| Crystal | Space group | System | expt. | Theory | Result |
|---|---|---|---|---|---|
| Y4IrAg3 | P4/mmm | - | - | DFT-HSE06 | density of states within about 0.2 eV of the Fermi level 0.629 states/eV per atom |
| CoPt | P-3m1 | +0.5% isotropic strain within the (0001) plane | unstrained CoPt (P4/mmm): ordered moment 1.7 μB (powder, for Co, neutron diffraction) | DFT-PBEsol | density of states within about 0.2 eV of the Fermi level 0.727 states/eV per atom; mean Fermi velocity 4.784 10⁵ m/s; spin polarisation near the Fermi level -45.33 %; largest spin moment on one atom 1.846 μB; orbital moment of the most magnetic element 0.082 μB; energy relative to the unstrained cell 1.062 meV/atom |
| MnCo2Al | Fm-3m | -1.6% biaxial strain in the (110) plane | - | v2-sregTM | density of states within about 0.2 eV of the Fermi level 0.461 states/eV per atom; mean Fermi velocity 1.716 10⁵ m/s; spin polarisation near the Fermi level 90.76 %; largest spin moment on one atom 2.560 μB |
| Mn2TiSe4 | Cm | (010) slab, film thickness 8.7 Å | - | DFT-r2SCAN | density of states within about 0.2 eV of the Fermi level 0.204 states/eV per atom; spin polarisation near the Fermi level 99.73 %; largest spin moment on one atom 4.502 μB |